Simulation summary

Crystal; Space group; Functional; Result; experiment
W; Pm-3n; PBEsol + spin-orbit coupling; "(1/ρ)(dρ/dT) at 300 K 0.36 % per K; ρ(77 K) 4.1 uOhm cm; current-weighted MFP at 300 K 8.7 nm; Drude scattering time τ at 300 K 16 fs; carrier thermal conductivity at 300 K according to the Wiedemann–Franz law 27 W m⁻¹ K⁻¹; unscreened plasma energy ħω_pl 3.3 eV"; W (Im-3m): plasma energy 6.41 eV (Drude fit by eye to infrared optical constants)
trigonal Bi2Pt2LaBa; P-3m1; HSE06; bulk modulus B 65 GPa; -